Computed values

Q: What does DFT (r2SCAN) give for Tl₂CrUS₄ (#10)?
A: The magnetisation is 0.36 T and the spin polarisation at Fermi level is 99 %.

Task: estimate the r2SCAN-L result for the neutral point defect Asᵢ in MgRuAs (#62) (supercell of 24 atoms).
Answer: density of states within about 0.4 eV of the Fermi level 0.380 states/eV per atom

Task: estimate the r2SCAN with spin–orbit coupling result for TaNbMnFe (#216).
Answer: orbital moments (spins along c, Fe) 0.034 μB, orbital moments (spins along a, Mn) -0.004 μB and orbital moments (spins along a, Fe) 0.035 μB

Task: estimate the DFT (r2SCAN) result for TiTa₂Nb₂B₆ (#65).
Answer: formation energy -0.92 eV per atom

Q: What does r2SCAN+rVV10 with HSE06 band edges give for the tetragonal PdHg(111)/cubic ErNiSb(110) interface (remark: this method failed a lab check: a barrier's change between two metals on one substrate; 4f levels left out)?
A: The electron barrier is 0.27 eV and the hole barrier is 0.13 eV.

Task: estimate the DFT (r2SCAN) result for Li2SnF6 (P42/mnm) (at 300 K).
Answer: lattice thermal conductivity within one 100 nm grain (a) 2.6 W/(m K), lattice thermal conductivity within one 100 nm grain (b) 2.6 W/(m K) and lattice thermal conductivity within one 100 nm grain (c) 1.7 W/(m K)

Task: estimate the Stillinger-Weber (force field) result for ordered Cd₀.₂₅Zn₀.₇₅Se₀.₂₅Te₀.₇₅ (#38) (remark: without LO-TO splitting).
Answer: highest zone-center phonon 297 cm⁻¹

Q: What does hybrid DFT (HSE06) give for the point defect Sn_{In} in Sr₃InO (#221) (substituted fraction x = 1/7) (remark: doubtful: it includes the strain energy of another functional's geometry)?
A: The substitution energy is -1.21 eV.

Q: What does DFT (PBEsol) give for TeO2 (Fdd2) (remark: doubtful: it relaxed to a cell whose proportions differ from the given one's by over 8%)?
A: The volume is 15.4 Å³ per atom.
Experimentally, TeO2 (P41212) has a volume of 14.66 Å³/atom (diffraction).

Task: estimate the DFT (r2SCAN) result for Ba3As2O6 (P-1).
Answer: formation energy -2.45 eV per atom

Task: estimate the DFT (r2SCAN) result for Mg₃Rh₄Si (#139).
Answer: states at the Fermi level 0.31 per eV per atom

Task: estimate the r2SCAN+rVV10 result for Sc5Rh4Si6 (Immm).
Answer: shear modulus 74 GPa and Young's modulus 189 GPa

Task: estimate the r2SCAN+rVV10 with HSE06 band edges result for Ca on Ba's site in Ba2CaAl2P4 (C2/m) (in the growth that favours it most).
Answer: formation energy with Fermi level at valence band top (charge +2) 0.86 eV and formation energy with Fermi level at valence band top (charge 0) 0.43 eV

Q: What does r2SCAN+rVV10 give for the (101̄) surface plane of In₁₄NbTe₁₄ (#2) (remark: perhaps lowered by a distortion)?
A: The surface energy is 0.40 J/m².

Q: What does DFT (r2SCAN) give for Mg₄In₅ (#139)?
A: The mean Bader basin volume (Mg) is 12.7 Å³ and the mean Bader basin volume (In) is 32.1 Å³.

Q: What does r2SCAN+rVV10 give for TlTaO₃ (#163)?
A: The distance to the next valence band is 0.22 eV.